Simulation summary

With r2SCAN, we obtain for Hf4InC3 (space group P63/mmc) a plasma frequency of 3.30 eV, a v_F,rms of 5.92 ×10⁵ m/s, a ρλ of 27.3 ×10⁻¹⁶ Ω m², a lowest plasma frequency ω_p of 1.72 eV, a highest plasma frequency ω_p in any direction of 3.85 eV and a resistivity–mean free path product along the best axis of 20.4 ×10⁻¹⁶ Ω m².
With rVV10, we obtain for YGeTe3 (space group P-31m) a hole effective mass (harmonic mean over directions) of 0.437 m0.
With PBEsol, we obtain for KGeSb (space group P3m1) (remark: without LO-TO splitting) a highest-frequency Γ mode without LO–TO splitting of 216 cm^-1.
With r²SCAN+rVV10 with HSE06 band edges, we obtain for the Ba3SiO5 (112) [I4/mcm]/LiI (110) [Fm-3m] interface a VBO (Ba3SiO5 − LiI) of 0.48 eV and a CBO (Ba3SiO5 − LiI) of 0.46 eV.
With r²SCAN+rVV10, we obtain for FeCsF6 (space group R-3m) (remark: doubtful) a CBM effective mass of 5.69 m0.
With r²SCAN+U, we obtain for VGa2O4 (space group Imma) (T = 300 K) a median mean free path (MFP) of heat-conducting phonons of 120 nm, a median group velocity of heat-carrying phonons of 3.7 km/s and a median lifetime of heat-carrying phonons of 29 ps.
With r²SCAN+rVV10, we obtain for Al2AuAgTe4 (space group I-42m) a bulk modulus B of 54 GPa.
With BLYP, we obtain for PdAlSrGe2 (space group I-4m2) a DOS near E_F (about ±0.2 eV) of 0.278 states/eV per atom.
Calculations on ScRhPtCu (space group Pmmm) with r2SCAN yield a shear modulus G of 77.5 GPa, a Young's modulus of elasticity of 203 GPa, a Poisson ratio of 0.31, a mass density of 11.5 g/cm3, an incompressibility K of 181 GPa and a universal anisotropy index (5G_V/G_R + K_V/K_R − 6) of 0.48.
With r²SCAN+rVV10 with HSE06 band edges, we obtain for a Cl_{O} center in C18H15CrNO3 (space group P-1) (2i site, fractional coordinates 0.41, 0.1, 0.03, in equilibrium with the competing phases the host would decompose into) a midgap formation energy of 3.84 eV.
Calculations on Al3Au2Sr (space group C2/m) with r2SCAN yield an imaginary dielectric function ε_2 (interband only) at 0.5 eV of 82, an imaginary dielectric function ε_2 (interband only) at 0.75 eV of 52, an imaginary dielectric function ε_2 (interband only) at 1 eV of 30, an imaginary dielectric function ε_2 (interband only) at 1.25 eV of 23, an imaginary dielectric function ε_2 (interband only) at 1.5 eV of 18 and an imaginary dielectric function ε_2 (interband only) at 2 eV of 13.
Calculations on AlZn3Mg2 (space group R-3m) ((0001) plane strained biaxially by -1.6%) with r2SCAN yield a wavenumber of the lowest-lying optical phonon at the Brillouin zone centre (negative if imaginary) of 81.42 cm^-1.
With r²SCAN+SOC, we obtain for holes in Ag3InGa2Se6 (space group I-4) (remark: The undoped crystal's own electrons and holes change the coefficient by 10 μV/K or more up to 10¹⁹ per cm³ at 900 K, and the second set's often at heavier doping and lower temperature too. Those values, of which some even have their sign reversed, hang on the gap, and on giving electrons and holes the same relaxation time. r2SCAN usually makes a gap too narrow. HSE06 gives these bands a gap of 1.21 eV) a thermopower at 600 K for a doping level of 1e+18 cm⁻³ of 594 μV/K, a thermopower at 600 K for a doping level of 1e+19 cm⁻³ of 403 μV/K, a thermopower at 600 K for a doping level of 1e+20 cm⁻³ of 224 μV/K and a thermopower at 600 K for a doping level of 1e+21 cm⁻³ of 92 μV/K.
Calculations on potassium metatantalate (space group Pm-3m) (temperature: 300) with HSE06 yield a HSE06 BTE lattice thermal conductivity κ_L in the best-conducting direction at 300 K of 6.43 W m⁻¹ K⁻¹, an isotropic average of κ_l at 300 K in the absence of isotopic disorder (HSE06 Boltzmann transport calculation) of 6.46 W m⁻¹ K⁻¹, a proportion of heat-carrying phonon scattering due to 4-phonon interactions at 300 K (Peierls-Boltzmann equation, HSE06 hybrid functional) of 31.8 %, a thermal-conductivity-weighted median phonon mean free path at 300 K from HSE06 BTE calculations of 3.5 nm, an aa component of the lattice thermal conductivity tensor at 300 K (phonon Boltzmann equation, DFT-HSE06) of 6.43 W m⁻¹ K⁻¹ and a BTE-calculated LTC along the b axis at 300 K using HSE06 of 6.43 W m⁻¹ K⁻¹. Measurements on it find a thermal conductivity of 13.1 W/(m K) (300 K).
Calculations on SrCaAl (space group C2/m) with r2SCAN yield an elastic constant C11 of 37.8 GPa, an elastic constant C12 of 13.4 GPa, an elastic constant C13 of 12.0 GPa, an elastic constant C22 of 54.2 GPa, an elastic constant C23 of 13.5 GPa and an elastic constant C33 of 39.0 GPa.
Calculations on Fm-3m Th(100) on Fm-3m SrO(100) with r²SCAN+rVV10 (remark: this method failed a lab check: work of separation) yield a work of separation per unit area of 1.43 J m-2.